DFT results

r2SCAN gives Sr<sub>3</sub>MgCu<sub>3</sub> [Cmcm] a 400–700 nm absorption cross section per volume of a sphere in water in the small-particle limit of 40 μm²/μm³ and a 700–1350 nm absorption cross section per volume of a sphere in water in the small-particle limit of 4.8 μm²/μm³.
r²SCAN shifted to the HSE06 gap predicts that Zr<sub>2</sub>Ru<sub>3</sub>Bi<sub>2</sub> [R3m] has a static index of refraction (electronic only) of 5.04, an ε<sub>inf</sub> of 25.4, a n at 589 nm of 4.18, a zero-frequency electronic birefringence Δn(0) of 0.110, a 589 nm birefringence of 0.321 and an optical absorption edge at 1 μm⁻¹ (direct transitions only) of 0.73 eV.
HSE06 gives RaEuCuFeO<sub>5</sub> [P4mm] a calculated minimum direct band gap of 2.85 eV.
r2SCAN predicts that GdCuSn [P6<sub>3</sub>mc] has a d ln μ/d ln V of the magnetic moment μ of 0.00 and a hydrostatic bulk modulus of 80.1 GPa.
r2SCAN gives BaMg<sub>2</sub>(PO<sub>4</sub>)<sub>2</sub> [R-3] an average volume per atom of 12.1 Å3/atom.
PBEsol predicts that In3GaAsP3 [R3m] (remark: doubtful) has a κ<sub>L</sub> along the c axis at 300 K of 13.96 W/(m K).
r2SCAN gives Fe<sub>3</sub>Ir [P4/mmm] a volume magnetization μ<sub>0M</sub> of 2.18 T and a degree of spin polarisation at the Fermi energy of -12 %.
r²SCAN+U predicts that Zn<sub>2</sub>V<sub>3</sub>O<sub>8</sub> [C2/m] has a shortest V–O distance of 1.81 Å and a shortest Zn–O distance of 1.94 Å.
r²SCAN with HSE06 band edges predicts that V<sub>O</sub> in ilmenite-type ZnSnO<sub>3</sub> [R-3] (remark: further charges may be stable) has a luminescence band width at 300 K for capture of a hole by the defect with charge +1 of 0.63 eV.
HSE06 predicts that the O 1s level in Sr<sub>3</sub>SiO<sub>5</sub> [P4/ncc] has a core-electron binding energy (CEBE) measured from the VB top of 527.31 eV.
Measurements on unstrained PuB2 (P6/mmm) find a volume of 11.57 Å³/atom (diffraction). LDA gives AlB2-type PuB2 [P6/mmm] (+2% uniaxial strain along [0001]) (remark: not the ground state) an average volume per atom of 10.7 Å3/atom.
HSE06 predicts that ScAuAl [P-62m] has a density of states N(E) averaged over approximately E<sub>F</sub> ± 0.2 eV of 0.198 states/eV per atom.
SevenNet-0 (machine-learned potential) gives BaIrRhO<sub>6</sub> [P312] a lowest zone-center optical phonon frequency (negative if imaginary) of 81.61 cm⁻¹.
r²SCAN+rVV10 predicts that CsKWSe4 [P21/m] has an electric field gradient V<sub>zz</sub> at Cs of 2.09 ×10²¹ V/m², an EFG asymmetry (Cs) of 0.67, a modulus of the cesium nuclear quadrupole coupling e²Qq/h of 0.174 MHz, a highest-frequency Cs NQR line of 0.035 MHz, an electric field gradient V<sub>zz</sub> at K of 1.21 ×10²¹ V/m² and an EFG asymmetry (K) of 0.66.
r2SCAN gives La<sub>5</sub>Co<sub>3</sub> [P-1] a d ln μ/d ln V of the magnetic moment μ of 2.16 and a hydrostatic bulk modulus of 36.8 GPa.
r²SCAN+rVV10 shifted to the HSE06 gap predicts that Sn(OH)Br [C2/m] has an index of refraction at 589 nm almost perpendicular to the ab-plane of 2.16, a RI at 589 nm (along b) of 2.38 and a principal refractive index at 589 nm (6° from a) of 2.67.